Calculated properties

| Compound | Symmetry | Theory | E$_{form}$ [eV per atom] | experiment |
|---|---|---|---|---|
| TlIO$_{4}$ | I4$_{1}$/a, no. 88 | r2SCAN meta-GGA | -0.36 | - |
| Ba2Mg6AgAl | R-3m | r2SCAN meta-GGA | -0.09 | - |
| Al$_{2}$Au$_{6}$Ti | Fmmm, no. 69 | r2SCAN meta-GGA | -0.39 | - |
| YSmGe$_{2}$ | Cmcm, no. 63 | r2SCAN meta-GGA | -0.95 | - |
| SrMgNF | R3m, no. 160 | GGA-PBEsol | -1.73 | - |
| Zr$_{6}$ON | R-3, no. 148 | r2SCAN meta-GGA | -1.28 | - |
| NbMn2 | P63/mmc | r2SCANh | 0.07 | formation enthalpy = -45.04 kJ/mol (C14 Laves, MgZn2-type, 298 K, drop isoperibolic calorimetry in Ni bath) |
| LaIrAl6 | P4/mmm | SG4 | -0.51 | - |
| Pt$_{6}$Mg$_{5}$Sc | Cmmm, no. 65 | r2SCAN meta-GGA | -0.99 | - |
| Zn$_{11}$Pr | I4$_{1}$/amd, no. 141 | r2SCAN meta-GGA | -0.26 | - |
| Na3La2YSe6 | C2/m | r2SCAN+rVV10 | -2.00 | - |
| LiAlGeTe4 | I-4 | r2SCAN+rVV10 | -0.47 | - |
| Mo3PtB3 | Cmcm | r2SCAN meta-GGA | -0.42 | - |
| CrMgY$_{2}$C$_{2}$N$_{2}$ | P6$_{3}$/mmc, no. 194 | GGA-PBEsol | -0.78 | - |
| Gd$_{5}$Te$_{7}$ | C2/m, no. 12 | r2SCAN meta-GGA | -1.65 | - |
| TiMoSi4 | Cccm | r2SCAN meta-GGA | -0.43 | - |